First-principles data

| Formula | Symmetry | System | Theory | Remark | Result | measured |
|---|---|---|---|---|---|---|
| α-B<sub>6</sub>O | - | - | SCAN | - | mean atomic volume 7.3 Å^3/atom | volume = 7.34 Å³/atom (diffraction) |
| Y<sub>2</sub>PtSi | P2<sub>1</sub>/m | - | r2SCAN | - | mean Bader effective charge Q<sub>B</sub> of Y 1.72 e; mean Bader effective charge Q<sub>B</sub> of Pt -2.06 e; mean Bader effective charge Q<sub>B</sub> of Si -1.37 e | - |
| LiTaTe2 | P63/mmc | - | r2SCAN | - | Debye temperature from elastic constants 247.7 K | - |
| TiGeVO<sub>6</sub> | P4<sub>2</sub>nm | - | r2SCAN+U and HSE06 | - | electronic dielectric constant 5.71; refractive index (RI) 2.39; refractive index anisotropy (Δn) 0.129; reflectivity below the band gap 0.168; electronic contribution to the polarizability 13.0 Å³ per formula unit; maximum polar-mode LO frequency ω<sub>LO</sub> 847 cm-1 | - |
| Mg5SeS4 | I4/mmm | interstitial Se | HSE06 | - | E(+2/+1) - E<sub>VBM</sub> 0.28 eV; E<sub>CBM</sub> - E(+2/+1) 3.24 eV; E(+1/0) - E<sub>VBM</sub> 0.78 eV; E<sub>CBM</sub> - E(+1/0) 2.73 eV | - |
| K<sub>3</sub>Ce<sub>3</sub>HfS<sub>8</sub> | R-3m | - | r2SCAN+rVV10 | - | Ce-site μ<sub>spin</sub> magnitude (incl. SOC) 0.98 μB; total spin mag. moment incl. SO coupling 0.99 μB per formula unit | - |
| Ga5InP4Sb2 | Pmm2 | - | PET-OMat-S (machine-learned potential) | - | mean atomic volume 24.6 Å^3/atom | - |
| MgCu<sub>3</sub>Si<sub>2</sub> | Immm | - | r2SCAN | - | worst-axis ρ<sub>0λ</sub> 15.5 ×10⁻¹⁶ Ω m² | - |
| CuMnO<sub>2</sub> | C2/m | - | LAK | - | a 5.725 Å; b 2.916 Å; length of lattice vector c 5.937 Å; β 104.21 deg | a = 5.592, b = 2.883, c = 5.892 Å (on the paper's own axes) |
| Ba<sub>3</sub>Nb<sub>4</sub>O<sub>12</sub> | Im-3m | temperature: 300 | PBEsol | without scattering by electrons; metallic, and in good metals electrons carry most of the heat; the lattice part leaves out scattering by electrons, so may be too high | largest principal value of the PBEsol BTE lattice thermal conductivity tensor at 300 K 9.30 W m⁻¹ K⁻¹; average lattice thermal conductivity of the isotopically pure crystal at 300 K (BTE, PBEsol) 9.32 W m⁻¹ K⁻¹; a-axis lattice thermal conductivity at 300 K (BTE, PBEsol) 9.30 W m⁻¹ K⁻¹; BTE-calculated LTC parallel to the b axis at 300 K using the PBEsol functional 9.30 W m⁻¹ K⁻¹; κ<sub>L</sub> along the c axis at 300 K from the phonon BTE with PBEsol 9.30 W m⁻¹ K⁻¹ | - |
| AgZnVO<sub>4</sub> | I-4 | Vac<sub>Zn</sub> | r2SCAN with HSE06 band edges | further charges may be stable | E(-1/-2) - E<sub>VBM</sub> 2.03 eV; E<sub>CBM</sub> - E(-1/-2) 1.73 eV | - |
| FeRuP4 | P2/m | - | r2SCAN | - | root-mean-square displacement of phosphorus atoms along a at 298 K 0.053 Å; RMS atomic displacement (P, b axis, 298 K) 0.062 Å; rms displacement of P along c at 298 K 0.055 Å | - |